Calculated properties

| Compound | Space group | Functional | Mean atomic volume [Å³/atom] | measured |
|---|---|---|---|---|
| LaCd2Al2 | I4/mmm | GGA-PBEsol | 22.5 | - |
| SrMgZnN<sub>2</sub> | P3m1 | HSEsol | 13.4 | - |
| NaCuMn<sub>2</sub>F<sub>8</sub> | P-1 | r2SCAN+U | 12.4 | - |
| MnTiI<sub>2</sub>Cl<sub>2</sub> | P-3m1 | r2SCAN+U+rVV10 | 28.3 | - |
| FeVO3F | Cc | r2SCAN+U | 10.6 | - |
| Rb<sub>2</sub>Au<sub>3</sub>Te<sub>3</sub> | P-62m | r2SCAN+rVV10 | 36.7 | - |
| GaBP<sub>2</sub> | P3m1 | PBEsol+D3 | 15.6 | - |
| Ra<sub>2</sub>SrTeO<sub>6</sub> | Fm-3m | r2SCAN meta-GGA | 16.4 | - |
| BiTaO<sub>4</sub> | I4<sub>1</sub>/a | HSE06 hybrid DFT | 13.3 | BiTaO4 (Pnna): volume 13.72 Å³/atom (diffraction) |
| Ca<sub>2</sub>Si<sub>2</sub>I | P6<sub>3</sub>/mmc | r2SCAN+rVV10 | 25.0 | - |
| hcp Sc | - | optB88-vdW | 24.0 | volume 25.00 Å³/atom (diffraction) |
| Tm<sub>2</sub>TeS<sub>2</sub> | Immm | GGA-PBEsol | 27.8 | - |
| Nb<sub>3</sub>B<sub>4</sub> | Immm | GGA-PBE | 10.5 | volume 10.97 Å³/atom (diffraction) |
| RbBiSb | C2/m | r2SCAN+rVV10 | 38.9 | - |
| BaNd<sub>2</sub>PtO<sub>5</sub> | P4/mbm | HSE06 hybrid DFT | 15.1 | BaNd2PtO5 (P-4b2): volume 15.00 Å³/atom (diffraction) |
| Fe<sub>2</sub>CoRh | P4/mmm | GGA-PBE | 12.7 | - |